Calculated properties

When La2GaP (No. 63) is calculated with r²SCAN, harmonic, at constant volume, the harmonic heat capacity at 298 K by r2SCAN is 95.6 J/(mol K).
We ran DFT-PBEsol on SnGeSi2O8 (No. 12) and found that its lowest optical phonon at the zone centre (negative if imaginary) is 149.9 cm⁻¹, its mean electronic relative permittivity is 3.984, its mean linear thermal expansion coefficient at 300 K is 4.696 10⁻⁶/K, its mean Grüneisen parameter at 300 K is 1.178, its heat capacity at constant pressure at 300 K is 198.1 J/(mol K) and its entropy at 298.15 K is 150.1 J/(mol K).
We ran DFT (r2SCAN) on Sc2Mg2IrIn6 (No. 123) and found that its energy above hull is 18 meV/atom, its cohesive energy is 3.41 eV/atom, its states at Fermi level is 0.33 per eV per atom, its unenhanced Sommerfeld coefficient is 8.6 mJ/(mol K²), its density is 7.08 g/cm³ and its formation energy with spin-orbit coupling is -0.409 eV/atom.
Experimentally, FeCo (phase not stated) has a density of 8031 kg/m³. We ran DFT (r2SCAN) on FeCo (No. 11) and found that its energy above hull is 55 meV/atom, its cohesive energy is 4.86 eV/atom, its states at Fermi level is 0.45 per eV per atom, its unenhanced Sommerfeld coefficient is 2.14 mJ/(mol K²) and its density is 8.37 g/cm³.
When TiNbPd2 (No. 123) is calculated with DFT (r2SCAN), the energy above hull is 69 meV/atom, the cohesive energy is 5.25 eV/atom, the states at Fermi level is 0.87 per eV per atom, the unenhanced Sommerfeld coefficient is 8.16 mJ/(mol K²) and the density is 9.32 g/cm³.
As measured, MoO3 (Pnma) has a standard entropy of 77.72 J/(mol K) (298.15 K, evaluated compilation). When MoO3-II (P21/m) is calculated with r²SCAN+rVV10, the vibrational entropy (50 K) is 4.4 J/(mol K), the vibrational entropy (100 K) is 18.0 J/(mol K), the vibrational entropy (200 K) is 48.4 J/(mol K), the vibrational entropy (298 K) is 74.4 J/(mol K), the vibrational entropy (600 K) is 131.6 J/(mol K) and the vibrational entropy (1000 K) is 178.8 J/(mol K).
When CuPtPS2 (No. 36) is calculated with DFT (r2SCAN), the vibrational entropy (50 K) is 9.5 J/(mol K), the vibrational entropy (100 K) is 35.5 J/(mol K), the vibrational entropy (200 K) is 87.0 J/(mol K), the vibrational entropy (298 K) is 127.5 J/(mol K), the vibrational entropy (600 K) is 208.0 J/(mol K) and the vibrational entropy (1000 K) is 270.5 J/(mol K).
We ran DFT (r2SCAN) on Sr2Pt3O8 (No. 166) and found that its isochoric heat capacity (50 K) is 40 J/(mol K), its isochoric heat capacity (100 K) is 99 J/(mol K), its isochoric heat capacity (200 K) is 190 J/(mol K), its isochoric heat capacity (298 K) is 244 J/(mol K), its isochoric heat capacity (600 K) is 300 J/(mol K) and its isochoric heat capacity (1000 K) is 315 J/(mol K).
When Ni6SbTe2 (No. 107) is calculated with DFT (r2SCAN), the energy above hull is 36 meV/atom, the cohesive energy is 4.02 eV/atom, the states at Fermi level is 0.62 per eV per atom, the unenhanced Sommerfeld coefficient is 13.23 mJ/(mol K²), the density is 8.88 g/cm³ and the formation energy with spin-orbit coupling is -0.125 eV/atom.
When CaCr2Se4 (No. 10) is calculated with DFT (r2SCAN), the vibrational entropy (50 K) is 19.6 J/(mol K), the vibrational entropy (100 K) is 72.1 J/(mol K), the vibrational entropy (200 K) is 164.5 J/(mol K), the vibrational entropy (298 K) is 228.2 J/(mol K), the vibrational entropy (600 K) is 345.8 J/(mol K) and the vibrational entropy (1000 K) is 434.0 J/(mol K).
When CaAg2Te2 (P-3m1) is calculated with PET-OMAD-S (machine-learned potential), the entropy at 298.15 K is 238.45 J/(mol K).
We ran DFT (r2SCAN) on SrNi5P2 (Immm) and found that its energy above hull is 44 meV/atom, its cohesive energy is 4.55 eV/atom, its states at Fermi level is 0.67 per eV per atom, its unenhanced Sommerfeld coefficient is 12.56 mJ/(mol K²) and its density is 6.77 g/cm³.
When MoNi9Ga2 (No. 123) is calculated with DFT (r2SCAN), the energy above hull is 0.0 meV/atom, the cohesive energy is 4.64 eV/atom, the states at Fermi level is 0.38 per eV per atom, the unenhanced Sommerfeld coefficient is 10.7 mJ/(mol K²) and the density is 9.43 g/cm³.
When Rh2VSi (No. 63) is calculated with DFT (r2SCAN), the energy above hull is 18 meV/atom, the cohesive energy is 5.75 eV/atom, the states at Fermi level is 0.64 per eV per atom, the unenhanced Sommerfeld coefficient is 6.04 mJ/(mol K²) and the density is 8.83 g/cm³.
We ran PBEsol+DMFT on TaCoNiAl (No. 216) and found that its electronic heat capacity coefficient γ is 12.592 mJ/(mol K²).
When pure Au8Al3 is calculated with DFT (r2SCAN), the volume change on forming from the elements is -1.98 %, the heat of formation is -288.6 kJ/mol and the energy above competing phases is -2.1 kJ/mol.
When SrPd2Sn2 (No. 139) is calculated with PBEsol+DMFT, the electronic heat capacity coefficient γ is 6.445 mJ/(mol K²).
When La2Ag3Zn2 (Cmcm) is calculated with DFT (r2SCAN), the energy above hull is 52 meV/atom, the cohesive energy is 3.05 eV/atom, the states at Fermi level is 0.71 per eV per atom, the unenhanced Sommerfeld coefficient is 11.69 mJ/(mol K²) and the density is 7.53 g/cm³.
We ran DFT (r2SCAN) on CaCuGa2 (No. 166) and found that its energy above hull is 62 meV/atom, its cohesive energy is 3.30 eV/atom, its states at Fermi level is 0.36 per eV per atom, its unenhanced Sommerfeld coefficient is 3.40 mJ/(mol K²) and its density is 5.06 g/cm³.
As measured, Ir2S3 (Pbcn) has a standard entropy of 97 J/(mol K) (orthorhombic). When Ir2S3 (No. 60) is calculated with DFT (r2SCAN), the vibrational entropy (50 K) is 6.5 J/(mol K), the vibrational entropy (100 K) is 27.5 J/(mol K), the vibrational entropy (200 K) is 75.0 J/(mol K), the vibrational entropy (298 K) is 113.5 J/(mol K), the vibrational entropy (600 K) is 193.5 J/(mol K) and the vibrational entropy (1000 K) is 255.5 J/(mol K).
We ran r²SCAN, harmonic on MgHf3N (No. 63) and found that its ratio of the lowest phonon gap's upper edge to its lower (1 if there is no gap) by r2SCAN is 1.06, its zero-point energy by r2SCAN is 41.3 meV per atom and its vibrational entropy at 298 K by r2SCAN is 151.5 J/(mol K).
We ran DFT (r2SCAN) on Pu2MnH6 (No. 225) and found that its energy above hull is 69 meV/atom, its cohesive energy is 3.09 eV/atom, its states at Fermi level is 0.64 per eV per atom, its unenhanced Sommerfeld coefficient is 13.59 mJ/(mol K²), its density is 10.13 g/cm³ and its formation energy with spin-orbit coupling is -0.435 eV/atom.
When Ru2CoNi (No. 47) is calculated with PBEsol+DMFT, the electronic heat capacity coefficient γ is 24.552 mJ/(mol K²).
We ran r²SCAN+rVV10, harmonic on MgHg2CdSe4 (I-42m) and found that its top of the phonon spectrum by r2SCAN is 294 cm⁻¹, its vibrational entropy at 298 K by r2SCAN is 355.2 J/(mol K), its most imaginary phonon (negative, or 0 if there is none) by r2SCAN is 0 cm⁻¹, its mean frequency of Mg's vibrations by r2SCAN is 247 cm⁻¹ and its mean force constant of Mg by r2SCAN with dispersion forces is 96 N/m.
We ran PBEsol+DMFT on PdAu (P-3m1) and found that its electronic heat capacity coefficient γ is 3.048 mJ/(mol K²).
We ran DFT (r2SCAN) on SrAg2 (No. 74) and found that its isochoric heat capacity (50 K) is 44.1 J/(mol K), its isochoric heat capacity (100 K) is 64.5 J/(mol K), its isochoric heat capacity (200 K) is 72.0 J/(mol K), its isochoric heat capacity (298 K) is 73.5 J/(mol K), its isochoric heat capacity (600 K) is 74.4 J/(mol K) and its isochoric heat capacity (1000 K) is 74.7 J/(mol K).
When AgIn:Zn (1 Zn_Ag per 10 Ag sites) is calculated with DFT (r2SCAN) (remark: it fails the test of stability), the volume change on forming from the elements is -2.75 %, the heat of formation is 0.0202 eV/atom and the energy above competing phases is 0.067 eV/atom.
We ran DFT (r2SCAN) on Nb2BN (No. 63) and found that its vibrational entropy (50 K) is 2.0 J/(mol K), its vibrational entropy (100 K) is 12.8 J/(mol K), its vibrational entropy (200 K) is 41.6 J/(mol K), its vibrational entropy (298 K) is 68.0 J/(mol K), its vibrational entropy (600 K) is 126.8 J/(mol K) and its vibrational entropy (1000 K) is 175.2 J/(mol K).
When LiFe7Co16Sn7P (F-43m) (temperature: 300) is calculated with self-consistent phonons (a learned potential corrected by r²SCAN, on DFT's structure as the potential relaxed it when warm), the vibrational entropy at 300 K by SCPH in a potential corrected to r2SCAN is 912 J/(mol K), the temperature from which it is stable by SCPH in a potential corrected to r2SCAN is 0.0 K and the anharmonicity σ, without zero-point motion, at 300 K by SCPH in a potential corrected to r2SCAN is 0.16.
When the (110) surface of FeAs4 (No. 12) (10.5 Å slab) is calculated with PBEsol+DMFT, the electronic heat capacity coefficient γ is 4.675 mJ/(mol K²).
We ran r²SCAN, harmonic, at constant volume on Cu2ZnSiSe2S2 (No. 5) (element: Zn) and found that its harmonic heat capacity at 298 K by r2SCAN is 180.0 J/(mol K).
We ran DFT-PBEsol on RbSbO2 (No. 15) and found that its lowest optical phonon at the zone centre (negative if imaginary) is 53.97 cm⁻¹, its mean linear thermal expansion coefficient at 300 K is 33.54 10⁻⁶/K, its mean Grüneisen parameter at 300 K is 1.155, its heat capacity at constant pressure at 300 K is 88.32 J/(mol K) and its entropy at 298.15 K is 126.44 J/(mol K).